NiMnTe (space group F-43m, cubic) | r²SCAN+SOC | spin contribution to the magnetization 1.08 T
Ni2B on H-terminated diamond(111) | r²SCAN with HSE06 band edges (remark: this method failed its lab check) | electron barrier height 4.34 eV | hole barrier height 0.95 eV
yttrium orthoferrite (YFeO3) (space group P63/mmc, hexagonal) | r²SCAN+U | average volume per atom 12.6 Å³/atom [experiment: YFeO3 (Pnma): volume = 11.19 Å³/atom (diffraction)]
YMo2SbO9 (space group C2/c, monoclinic), Cr-for-Mo substitution (CrMo), site 8f at 0.25 0.19 0.7 | r²SCAN with HSE06 band edges (remark: further charges may be stable) | E(0/-) - E_VBM 3.04 eV | E_CBM - E(0/-) 1.18 eV | E(-/2-) - E_VBM 3.56 eV | E_CBM - E(-/2-) 0.67 eV
Sr2V3O9 (space group Cc, monoclinic), element: V | PBEsol+U+V | average U value from linear response theory 6.32 eV | average metal–ligand intersite Hubbard V from linear response 1.48 eV | PBEsol+U+V d-orbital weight at the VBM 14 %
Ca2LaPt9 (space group R-3m) | r2SCAN meta-GGA | reflectance at 450 nm 56 % | reflectance at 550 nm 62 % | reflectance at 633 nm 63 % | reflectance at 650 nm 63 %
scandium selenite (Sc2(SeO3)3) (space group P63/m, hexagonal), Li interstitial (Li(i)), in the growth that favours it most | r²SCAN with HSE06 band edges (remark: further charges may be stable) | ΔHf (EF = E_VBM + Eg/2) 0.85 eV
Y2IrGa3 (space group Cm) | r2SCAN meta-GGA | B0 97 GPa
CuGaCOCl4 (space group P-1, triclinic), conduction electrons | r²SCAN+SOC | (S²σ/τ)_max at T = 300 K 12 ×10¹⁰ W/(m K² s) | (S²σ/τ)_max at T = 600 K 17 ×10¹⁰ W/(m K² s) | (S²σ/τ)_max at T = 900 K 18 ×10¹⁰ W/(m K² s)
Ca3PtZn (space group P21/c, monoclinic) | r2SCAN meta-GGA | calculated Eg^SOC 0.00 eV
amorphous 32.5Al2O3–27.8CaO–21.2GeO2–18.5SiO2 (mol%) | r²SCAN+rVV10 (remark: a learned potential made the glass) | material density 3.203 g cm⁻³ | Young's modulus of elasticity 95.158 GPa | average cation coordination 4.674 | bond length (mean) 1.934 angstrom | formation energy E_f -2.966 eV atom⁻¹
SrLaCu4 (space group Pmmm, orthorhombic) | r2SCAN meta-GGA (remark: metallic, and in good metals electrons carry most of the heat) | Pugh ratio (K/G) 3.45 | longitudinal sound velocity vL 3.66 km/s | S-wave velocity VS 1.67 km/s | average speed of sound 1.89 km/s | TD 203 K | theoretical minimum κL 0.51 W m-1 K-1